Calculated properties

Formula; Space group; System; Functional; Result; expt.
magnesium titanium nitride (MgTiN2); I41/amd; (001) face, outermost layer N, subsurface MgTi, from the bulk band edges; HSE; surface electron affinity 4.07 eV; -
HfV3P2; I4mm; -1.5% biaxial strain in the (110) plane; HSE; "density of states within about 0.2 eV of the Fermi level 0.462 states/eV per atom; energy relative to the unstrained cell 10.02 meV/atom; mean in-plane stress, positive in tension -8.066 GPa"; -
Sb2TeSe2; Pnma; 121Sb Mössbauer spectrum; r2SCAN+rVV10; mean isomer shift against InSb -5.43 mm/s; -
radium gadolinium gold selenide (RaGdAuSe3); Cmcm; Mössbauer signal from 155Gd nuclei; r2SCAN+rVV10; "isomer shift against a source in SmPd3 (Gd) 0.59 mm/s; quadrupole coupling (Gd) 2.45 mm/s; field gradient Vzz (Gd) 5.57 ×10²¹ V/m²; field gradient's asymmetry (Gd) 0.56"; -
MoSe2(0001)/Ca2AsI(0001) heterostructure; -; -; r2SCAN+rVV10 with HSE06 band edges; "valence offset (film less substrate) -0.186 eV; conduction offset (film less substrate) -0.889 eV"; -
Hf-In compound HfIn2; P4/mmm; -; r²SCAN; "lattice constant a 3.107 Å; lattice constant c 7.292 Å"; -
Br5ClK2Tc; I4mm; -; r2SCAN+rVV10; "electrons per atom (filled shells, K 3p) 6.0; band centre from the valence band top (filled shells, K 3p) -12.41 eV; electrons per atom (filled shells, Tc 4d) 5.3; band centre from the valence band top (filled shells, Tc 4d) -2.71 eV; electrons per atom (filled shells, Br 4p) 5.4; band centre from the valence band top (filled shells, Br 4p) -1.72 eV"; -
calcium tantalum oxide (CaTa2O6); Fm-3m; -; r²SCAN; "calculated least direct gap 2.63 eV; calculated band gap with spin-orbit coupling 2.50 eV"; CaTa2O6 (phase not stated): band gap = 4.0 eV
MnSiO3; R-3; +1.6% biaxial strain in the (0001) plane; rigid-ion Morse (force field); volume 10.1 Å³/atom; unstrained MnSiO3 (P-1): volume = 11.50 Å³/atom (diffraction)
VO(SeO3)·H2O; P-1; -; r2SCAN+U+rVV10; bulk modulus 49 GPa; -
Cs2NiF5; P4/mmm; -; r2SCAN+U; net moment 0.00 μB/atom; -
Mg-Cu compound Mg2Cu; Fddd; -; r²SCAN; "elastic constant (C44) 21.7 GPa; elastic constant (C55) 22.3 GPa; elastic constant (C66) 39.2 GPa"; -